DFT results

DD-RSH-CAM gives a Se vacancy in MgCd3Se4 [P-43m, #215] an ε(2+/0) − E_v of 1.74 eV and an E_c − ε(2+/0) of 0.89 eV. r2SCAN+U gives CaMg14CoO16 [P4/mmm, #123] an energy above the hull (EAH) of 37 meV per atom and a mass density of 3.74 g cm⁻³. PBEsol predicts that CoPt3 [C2/m, #12] ((001)-plane biaxial strain: +1.2%) has a net magnetic moment μ of 0.71 Bohr magnetons per atom. Experiment gives unstrained Co0.25Pt0.75 (Pm-3m) a saturation moment per atom of 0.61 μB. r2SCAN gives the (111) surface of BaPtGa [P213] (ending in Pt over 3 Ga and, on the other side, ending in Ba over Ga) an average surface energy of 0.79 J m-2 and a tensile surface stress averaged over both faces and all in-plane directions of 0.0 N/m. OFR2 predicts that cubic Laves phase HfCr2 has a mean atomic volume of 14.4 A^3/atom. r2SCAN+rVV10 predicts that a P6/mmm YSi2 (10-10)/P4/nmm ZrS (001) stack has an ideal work of separation of 0.65 J m-2, a minimum interfacial distance of 2.79 angstrom and a contact potential difference V_CPD of 1.21 eV. r2SCAN+rVV10 gives Ba2WO4(O2) [P2_1/c, #14] a mean atomic volume of 15.9 A^3/atom. r2SCAN+U predicts that V9O22 [P2_1, #4] has a number of 3d electrons per vanadium atom in filled states of 2.9, a V 3d-band center vs. VBM (occupied states) of -4.64 eV, a number of 2p electrons per oxygen atom in filled states of 4.7 and an O 2p-band center vs. VBM (occupied states) of -3.82 eV. r2SCAN+U+rVV10 predicts that HgCrSbCl6 [P312, #149] has a net magnetic moment μ of 0.00 Bohr magnetons per atom. r2SCAN predicts that Zr4Fe4Ge7 [I4/mmm] has a bulk modulus of 135 GPa. r2SCAN+rVV10 gives Fm-3m Cu(110) on Aem2 Ta3S2(010) an ideal work of separation of 1.13 J m-2, a minimum interfacial distance of 2.12 angstrom and a contact potential difference V_CPD of -0.480 eV. r2SCAN gives CeTm2Co [Pnma] (remark: 4f moments left out) a maximum on-site magnetic moment of 0.41 μB, a μ_0M of 0.13 T, an unsigned degree of spin polarisation at E_F of 71 % and an energetic preference for ferromagnetism over the lowest-lying alternative ordering of 17 meV per magnetic atom.